Q: What does SOGGA11 give for intermetallic Mo₃Ir₂ (space group P4/mmm)?
A: The density of states N(E) averaged over approximately E_F ± 0.2 eV is 0.527 states/eV per atom.

Task: estimate the LDA result for intermetallic RuAl₃ (space group P6₃/mmc) (+1% biaxial strain in the (11-20) plane).
Answer: density of states N(E) averaged over approximately E_F ± 0.2 eV 0.257 states/eV per atom

Q: What does HSE06 give for intermetallic Ag₂AuIn (space group P4/mmm)?
A: The density of states N(E) averaged over approximately E_F ± 0.2 eV is 0.224 states/eV per atom and the mean Fermi speed is 14.26 10⁵ m/s.

Task: estimate the LDA result for manganese telluride (MnTe₂) (space group R-3m).
Answer: density of states N(E) averaged over approximately E_F ± 0.2 eV 0.702 states/eV per atom, spin polarization near the Fermi level 4.16 % and largest on-site spin moment 3.154 Bohr magnetons
In the lab, MnTe2 (Pa-3) shows an ordered moment of 4.28 μB (for Mn, 4 K, neutron diffraction).

Q: What does r2SCAN-L give for Y4RuAg3 (space group P4/mmm)?
A: The density of states N(E) averaged over approximately E_F ± 0.2 eV is 0.751 states/eV per atom.

Task: estimate the r2SCAN result for nickel lead germanide (Ni₅PbGe) (space group P4/mmm) (on the lattice of Pt5PbGe).
Answer: density of states N(E) averaged over approximately E_F ± 0.2 eV 0.483 states/eV per atom, polycrystalline shear modulus in the Voigt-Reuss-Hill approximation 19.56 GPa, aggregate Young's modulus Y (VRH) 47.35 GPa, c11 66.56 GPa, c12 23.03 GPa and c13 8.55 GPa

Task: estimate the HSE06 result for CdGeAs₂ (space group P-4m2).
Answer: density of states N(E) averaged over approximately E_F ± 0.2 eV 0.046 states/eV per atom

Task: estimate the SCAN result for Hf2OsIn (space group P4/mmm) (remark: doubtful).
Answer: density of states N(E) averaged over approximately E_F ± 0.2 eV 0.646 states/eV per atom and mean Fermi speed 3.162 10⁵ m/s